Calculated properties

We ran r2SCAN on As4BeMgMn4 (I-42m) and found that its crystal density is 4.64 g/cc, its signed distance to the hull of all other phases (positive above) is 77 meV atom⁻¹ and its crystal binding energy relative to isolated atoms is 3.38 eV/atom.
We ran r2SCAN+U on F5LiMn2 (I41/amd) and found that its magnetic moment is 0.0 Bohr magnetons per atom.
We ran r2SCAN on AgS2Y (P1) and found that its magnetic moment is 0.0 Bohr magnetons per atom.
When MgZrIn2 (P4/mmm) is calculated with r2SCAN, the shear modulus G is 13 GPa and the Young's modulus of elasticity is 38 GPa.
We ran PBEsol+DMFT at 600 K, paramagnetic on Br6CrCs2Li (P-3m1) and found that its maximum DMFT instantaneous local moment √⟨m_z²⟩ is 3.30 μB and its largest long-lived local moment along one axis in paramagnetic DMFT is 3.1 μB.
When a sheet of MoS2Se2W (Pm) (1 layer) is calculated with PBE+D3(BJ), the cleavage energy is 0.5 J/m2.
When MgO6Si2Zn (C2/c) is calculated with HSE06, the calculated minimum vertical gap between the valence and conduction bands is 6.21 eV.
We ran r2SCAN on Ba7Ga2O24P6 (R3) and found that its crystal density is 4.44 g/cc, its signed distance to the hull of all other phases (positive above) is 25 meV atom⁻¹ and its crystal binding energy relative to isolated atoms is 5.69 eV/atom.
When Hf2Ge (I4/mcm) (+0.75% biaxial strain in the (001) plane) is calculated with PBEsol, the electron-phonon resistivity at 300 K is 24 uOhm cm. Measurements on unstrained Hf2Ge (I4/mcm) find a resistivity of 40 μΩ cm (polycrystal, 293 K, four-probe).
We ran r2SCAN on the (11-20) surface of α-GeTe (R3m) (16.9 Å film) and found that its VBM depth below vacuum is 4.9 eV.
We ran r2SCAN+D4 on F3O5Sb3 (P1) and found that its crystal density is 5.11 g/cc.
When Al2Ir2La (I4/mmm) is calculated with r2SCAN, the calculated electronic band gap is 0.0 eV.
When w-AlN (at 2 GPa) is calculated with PBEsol, the lowest zone-centre optic mode frequency (negative when imaginary) is 235.7 cm-1.
We ran r2SCAN on KLi6O6W (R-3m) and found that its heat of formation is -2.1 eV/atom.
When YScTe2 (R-3m) is calculated with r2SCAN, the crystal density is 5.90 g/cc, the signed distance to the hull of all other phases (positive above) is 62 meV atom⁻¹, the crystal binding energy relative to isolated atoms is 4.56 eV/atom and the DOS at the Fermi level is 0.68 per eV per atom.
We ran r2SCAN on Ti2ZnIn (Fm-3m) (remark: the magnetic order is undecided) and found that its magnetic moment is 0.2 Bohr magnetons per atom.
We ran PBEsol, harmonic on HHfZr (Cmme) (element: H) and found that its lowest Γ-point optical phonon frequency (PBEsol, negative if imaginary) is 93 cm-1, its GGA-PBEsol frequency of the top Gamma-point phonon excluding the LO shift is 1410 cm-1, its lowest phonon frequency at cell-doubling q-points (PBEsol, negative if imaginary) is 46 cm-1, its PBEsol minimum phonon frequency ω_min (negative if imaginary, otherwise set to 0) is 0 cm-1, its upper edge of the PBEsol phonon spectrum is 1418 cm-1 and its ⟨ωph⟩ from PBEsol is 530 cm-1.
When CoHf5In2 (I4/mcm) is calculated with r2SCAN, the calculated electronic band gap is 0.0 eV.
We ran r2SCAN+rVV10 on Rb5I4Br (P-6m2) and found that its crystal density is 3.59 g/cc, its signed distance to the hull of all other phases (positive above) is 17 meV atom⁻¹ and its crystal binding energy relative to isolated atoms is 2.89 eV/atom.
We ran r2SCAN+U+rVV10 on RbTiCl3 (C2/m) and found that its magnetic moment is 0.0 Bohr magnetons per atom.
We ran HSE06 on Mo3S4Zn (P1) and found that its calculated minimum vertical gap between the valence and conduction bands is 1.88 eV.
When Cu5LiP2 (Immm) is calculated with r2SCAN, the magnetic moment is 0.0 Bohr magnetons per atom.
When Os3SiTi2 (P-3m1) is calculated with r2SCAN, the magnetic moment is 0.0 Bohr magnetons per atom.
We ran PBEsol on AlGaO6Zn3 (R3m) and found that its heat of formation is -1.9 eV/atom.